Co4NiSi10 (#12) by MACE-MPA-0 (machine-learned potential) → Voigt–Reuss–Hill shear modulus 70.56 GPa, Hill-averaged Young's modulus 188.5 GPa
MgMnGe (#129) by r²SCAN → bulk modulus 68 GPa
tetragonal diplatinum silicide by r²SCAN → resistivity ρ at 300 K 4 micro-ohm cm [observed: Pt2Si (I4/mmm): resistivity = 35.2 μΩ cm (film, 295 K, four-point probe)]
Co3ZnH (P4/mmm) by PBEsol → formation energy from the elements 0.0 eV atom⁻¹